Calculated properties

Within r2SCAN, tetragonal Re₅Si₃ (No. 140) is found to have a net spin moment of 0.00 μ_B/atom. Ca(OH)Br (P63mc) was studied in G0W0 with the Bethe-Salpeter equation (from r2SCAN), where its theoretical exciton binding energy included in the optical gap equals 0.50 eV. rhombohedral ordered Cd₀.₅Hg₀.₅S (No. 160) was studied in PBE, where its atomic volume equals 26.5 Å³ per atom. Within PBE+D3, InGa2N3 (P63mc) is found to have a reciprocal of the direction-averaged inverse hole effective mass of 0.248 m_e. Within r2SCAN, orthorhombic LiGaTeS (No. 33) is found to have an atomic volume of 24.6 Å³ per atom. half-Heusler TaCoSn (No. 216) was studied in GW (G0W0 from PBE), where its theoretical lowest direct bandgap equals 1.953 eV. Within rev-vdW-DF2, ScInN2 (I-42d) is found to have an average electron effective mass of 0.48 m_e. Within PET-OMat-S (machine-learned potential), WMoN (R3m) (on the lattice of TaMoN) is found to have a lowest zone-centre optic mode frequency (negative when imaginary) of 130.6 cm⁻¹. tetragonal NbAs (niobium arsenide) (No. 109) was studied in AM05, where its atomic volume equals 17.3 Å³ per atom. When NbAs (I41md) is measured, the volume is 17.39 Å³/atom (diffraction). orthorhombic KAuO₂ (potassium aurate) (No. 63) was studied in r2SCAN+rVV10, where its enthalpy of formation equals -0.92 eV atom⁻¹. Within PBE, HP-bismuth(III) oxide is found to have a theoretical E_g of 1.64 eV. Experimentally, Bi2O3 (phase not stated) has a band gap of 2.8 eV (n-type electrode). Within r2SCAN, K5Nb(CN)8 (I-4) is found to have a crystal density of 2.15 g cm⁻³, an energy above the lowest-energy combination of other phases of 141 meV/atom and a cohesive energy of 5.33 eV atom⁻¹. cubic Li₂WO₄ (lithium tungsten oxide) (No. 227) was studied in r2SCAN, where its crystal density equals 5.78 g cm⁻³, its energy above the lowest-energy combination of other phases equals 19 meV/atom and its cohesive energy equals 5.62 eV atom⁻¹. monoclinic CsAsF₄ (cesium tetrafluoroarsenate(III)) (No. 4) was studied in DD-r2SCANH with spin-orbit coupling, where its theoretical E_g equals 9.01 eV. monoclinic MgPb₄Se₃Te₂ (No. 8) was studied in PBE, where its reciprocal of the direction-averaged inverse hole effective mass equals 0.204 m_e. Within RPBE, the (210) surface plane of monoclinic La₂PdAu (No. 11) is found to have a RPBE activation energy for N₂* dissociation of 0.76 eV, a RPBE activation energy for N₂ dissociation from the gas phase of 0.58 eV, an E_ads(dissociated N₂, adjacent fragments, RPBE) of -1.34 eV and a non-dissociative N₂ adsorption energy with the RPBE functional of -0.51 eV.